In the gas phase, terbium has an electron affinity of 0.13 eV as a free atom. The electron affinity of radon is not positive, as its atom forms no stable anion. What is the electron affinity of lithium? It is 0.62 eV. The electron affinity of thorium is 0.61 eV.